* NaBiVCl6 (space group P-31c): r²SCAN+U+rVV10 me* (DOS) 2.6 m₀, CB effective density of states at 300 K 1.1e+20 cm⁻³, energy separation to the next conduction band of the same spin 0.00 eV, energy distance to the bottom of the conduction band of opposite spin 0.04 eV, mh 12 m₀, valence band DOS mass 5.9 m₀
* BaMgNbO6Y (space group #1): DFT (r2SCAN) E above hull 87 meV atom⁻¹, cohesive energy 6.39 eV per atom, density ρ 5.70 g/cc
* AgNiIrF6 (space group P-31c): r²SCAN+U average on-site plus induced spin moment μs per Ni 2 Bohr magnetons
* O5PW (space group #19): r²SCAN+U volume magnetization μ0M 0.12 T
* Fe2P2Rb (space group #139), NSP calculation: DFT (r2SCAN) formation energy per atom -0.39 eV per atom
* NiSi (space group Pmmn), +2.25% shear strain between [001] and [010]: PBEsol+DMFT largest persistent d-electron local moment in the paramagnet 0.010 Bohr magnetons, largest instantaneous d-shell moment m_inst 0.968 Bohr magnetons, QP mass enhancement 1.112
* Cu2In5Sr (space group #71): DFT (r2SCAN) real part of the dielectric constant at a wavelength of 633 nm -20, imaginary part of the dielectric constant at a wavelength of 633 nm 31
* B2Na3O6Y (space group #14): DFT (r2SCAN) me* (DOS) 0.56 m₀, CB effective density of states at 300 K 1.1e+19 cm⁻³, energy of the next conduction band above the lowest one 0.97 eV, mh 24 m₀, valence band DOS mass 13 m₀, effective density of states at the valence band edge at 300 K 1.2e+21 cm⁻³
* BiCa2Cs2Sb (space group #99): r²SCAN shifted to the HSE06 gap with spin–orbit coupling calculated optical absorption onset relative to Eg 0.21 eV, direct-transition absorption onset at α = 10 × 10⁴ cm⁻¹ 2.27 eV, direct-transition absorption coefficient α(589 nm) 6.3 per μm, η_max of an ideal 0.5 μm thick solar cell (direct transitions only) 24.1 %
* BC4LiO8 (space group #62): DFT (r2SCAN) ratio of bulk to shear moduli (K/G) 1.39, longitudinal elastic wave velocity (vl) 4.28 km s⁻¹, transverse speed of sound 2.59 km s⁻¹, average sound speed v_avg 2.87 km s⁻¹, Debye temperature 380 K, minimal lattice thermal conductivity (k_min) 1.0 W/m-K
* CuAu-ordered CuGaS2 (space group #115): DFT (r2SCAN) (remark: doubtful: two programs disagree under PBEsol) average volume per atom 18.6 Å3/atom [observed: CuGaS2 (I-42d): volume = 18.75 Å³/atom (diffraction)]
* PtRuSb6 (space group #12): r²SCAN+rVV10 average partial charge on ruthenium by Bader partitioning -0.49 e, average partial charge on platinum by Bader partitioning -0.91 e, average partial charge on antimony by Bader partitioning 0.23 e
* S3Sb4 (space group #166), (0001) in-plane biaxial strain of +2%: hybrid DFT (HSE06) calculated E_gap 0.00 eV
* ordered Ba0.25Ca0.75O (space group #65): DFT (PBEsol) average volume per atom 15.4 Å3/atom
* IrLaSb (space group #62): DFT (r2SCAN) DOS(EF) (with SOC) 0.59 per eV per atom
* Cs2B4O5(OH)4·H2O (space group #2): DFT (r2SCAN) average atomic basin volume of cesium from Bader analysis 35.2 Å³, average atomic basin volume of hydrogen from Bader analysis 1.9 Å³, average atomic basin volume of boron from Bader analysis 1.4 Å³, average atomic basin volume of oxygen from Bader analysis 16.8 Å³
* Rb2S5 (space group #19), evaluated at temperature T = 300 K: r²SCAN+rVV10 lattice thermal conductivity κL in the a direction 0.43 W/m-K, b-axis lattice thermal conductivity 0.56 W/m-K, κL along c 0.33 W/m-K
* O3PuRb (space group #221): r²SCAN+U electron occupation of the 4p subshell per rubidium atom 5.9, DOS-weighted average of E − E_VBM over occupied Rb 4p states -8.94 eV, electron occupation of the 6d subshell per plutonium atom 1.6, DOS-weighted average of E − E_VBM over occupied Pu 6d states -2.98 eV, electron occupation of the 5f subshell per plutonium atom 4.6, DOS-weighted average of E − E_VBM over occupied Pu 5f states -1.85 eV
* CaHBr(001) [P4/nmm] deposited on Bi2SiO5(100) [Cmc2_1]: r²SCAN+rVV10 d_min (film–substrate) 3.13 Å, interface dipole (ID) -0.417 eV
* P21/c La2SiO5(100) on I41/a SrZnF4(112): r²SCAN+rVV10 with HSE06 band edges valence band lineup (film measured from the substrate) 3.06 eV, conduction band lineup (film measured from the substrate) 1.65 eV
* sillenite Bi12O20Si: revPBE formation energy per atom -1.22 eV per atom
* Ca(SCN)2·2H2O (space group Pnma): r²SCAN+rVV10 shifted to the HSE06 gap a-axis refractive index at 589 nm 1.87, refractive index along the b axis at 589 nm 1.60, refractive index nc at 589 nm 2.01
* Br3ClMgRb2 (space group #71): hybrid DFT (HSE06) calculated minimum direct band gap 5.53 eV, calculated E_gap with SO coupling 5.31 eV
* 3R-MoS2 (space group R3m): rev-vdW-DF2 average volume per atom 17.8 Å3/atom [observed: volume = 17.68 Å³/atom (diffraction)]
* Al4Ga2LaRh (space group #123): DFT (r2SCAN) average atomic basin volume of lanthanum from Bader analysis 22.7 Å³, average atomic basin volume of rhodium from Bader analysis 35.8 Å³, average atomic basin volume of gallium from Bader analysis 26.4 Å³, average atomic basin volume of aluminum from Bader analysis 9.5 Å³
* Cl6GePmTl (space group #163): r²SCAN+rVV10 shifted to the HSE06 gap refractive index perpendicular to the c axis at 589 nm 2.01, refractive index nc at 589 nm 1.96
* ZrNi4Ga (space group F-43m): DFT (PBEsol) softest optical mode frequency at q = 0 (negative if unstable) -25.21 cm-1
* Ga5Rh3 (001) (space group #2), outermost layer Ga, subsurface Rh: DFT (r2SCAN) vacuum work function 4.36 eV
* β-GaSe, uniaxial [11-20] strain of +1%: r²SCAN+D3(BJ) total energy per atom referenced to zero strain 0.676 meV atom⁻¹, axial stress under uniaxial loading (tensile positive) 0.957 GPa
* Ba2BiO6Zn (space group #225): DFT (r2SCAN) electron occupation of the 3d subshell per zinc atom 9.8, centroid of the occupied Zn 3d PDOS (EF = 0) -4.93 eV, electron occupation of the 2p subshell per oxygen atom 5.1, centroid of the occupied O 2p PDOS (EF = 0) -1.59 eV
* CuMg2GaS4 (space group I-42m), electrons: r²SCAN with spin–orbit coupling thermopower at 600 K for a doping level of 1e+18 cm⁻³ -408 uV/K, thermopower at 600 K for a doping level of 1e+19 cm⁻³ -218 uV/K, thermopower at 600 K for a doping level of 1e+20 cm⁻³ -81 uV/K
* MnO4Ta (space group #2): r²SCAN+U conduction-band effective mass at 7° from [10−1] 1.2 m₀, conduction-band effective mass at 22° from [1−11] 2.8 m₀